PET-OMat-S (machine-learned potential) run on In2ScN3 (space group P-3m1) finished: volume = 12.5 Å³/atom
r2SCAN+rVV10 run on HfCuCsSe3 (space group No. 63) finished: volume = 26.0 Å³/atom
r²SCAN run on YB2C (space group No. 51) finished: volume = 11.2 Å³/atom
r2SCAN+rVV10 run on BeICl (space group Pbam) finished: volume = 30.1 Å³/atom
r2SCAN+rVV10 run on δ-AlO2H (space group No. 31) finished: volume = 7.0 Å³/atom [measured: volume = 7.05 Å³/atom (diffraction)]
r²SCAN run on Al2CoTc4Ge (space group No. 123) finished: volume = 13.3 Å³/atom
r²SCAN run on Rb9K28Cl37 (space group P-4m2) finished: volume = 36.0 Å³/atom
LAK run on Mg2CaAs2 (space group No. 164), at 2 GPa finished: volume = 22.8 Å³/atom [measured: Mg2CaAs2 (P-3m1) at ambient pressure: volume = 23.26 Å³/atom (diffraction)]
GGA-PBEsol run on rock-salt CdS (space group Fm-3m) finished: volume = 19.7 Å³/atom [measured: CdS (F-43m): volume = 24.81 Å³/atom (diffraction)]
GGA-PBEsol run on HgCdSeTe (space group No. 160) finished: volume = 31.4 Å³/atom
PET-OMAD-S (machine-learned potential) run on ordered In0.5Al0.5P (space group No. 115) finished: volume = 22.8 Å³/atom
HSE run on SnCd2O4 (space group No. 55) finished: volume = 12.7 Å³/atom [measured: volume = 12.51 Å³/atom (diffraction)]
r²SCAN run on Cu2YLaO4 (space group No. 10) finished: volume = 16.7 Å³/atom
GGA-PBEsol run on face-centered cubic Ir finished: volume = 14.1 Å³/atom [measured: volume = 14.15 Å³/atom (diffraction)]
r²SCAN run on TcZnMgO4 (space group No. 44) finished: volume = 10.8 Å³/atom
r²SCAN run on CuMnInTe3 (space group Cc) finished: volume = 30.7 Å³/atom
HSEsol run on HgCsSb (space group No. 194) finished: volume = 39.2 Å³/atom
PET-OMat-S (machine-learned potential) run on Cd2SrAs2 (space group No. 164) finished: volume = 26.5 Å³/atom
GGA-PBEsol run on Si3C5 (space group P-43m) finished: volume = 9.1 Å³/atom
SevenNet-0 (machine-learned potential) run on ScAgS2 (space group P3m1) finished: volume = 21.1 Å³/atom
GGA-PBE run on delafossite InAgO2 (space group No. 166) finished: volume = 15.3 Å³/atom [measured: volume = 14.63 Å³/atom (diffraction)]
r2SCAN+rVV10 run on CuC2N3 (space group No. 63) finished: volume = 12.7 Å³/atom
GGA-PBE run on L10 ZnPt finished: volume = 14.7 Å³/atom [measured: volume = 14.40 Å³/atom (diffraction)]
r²SCAN run on RbNa2Cd3As3 (space group P63/mcm) finished: volume = 27.8 Å³/atom
r2SCAN+rVV10 run on Ba2H3I (space group P-3m1) finished: volume = 23.2 Å³/atom
GGA-PBE run on Li (space group No. 229), started as I-43d finished: volume = 20.4 Å³/atom [measured: volume = 21.63 Å³/atom (293 K, diffraction)]
r²SCAN run on Rh3Nb4B3 (space group No. 221) finished: volume = 13.9 Å³/atom
r²SCAN run on IrTi2 (space group No. 139) finished: volume = 15.2 Å³/atom
WC run on rock salt SrSe finished: volume = 29.7 Å³/atom [measured: volume = 30.23 Å³/atom (diffraction)]
GGA-PBE run on TiZrVN3 (space group No. 107) finished: volume = 10.4 Å³/atom
r²SCAN run on NbScO4 (space group No. 113) finished: volume = 11.9 Å³/atom
r2SCAN+U run on Fe3Ba2NaO9 (space group No. 194) finished: volume = 12.2 Å³/atom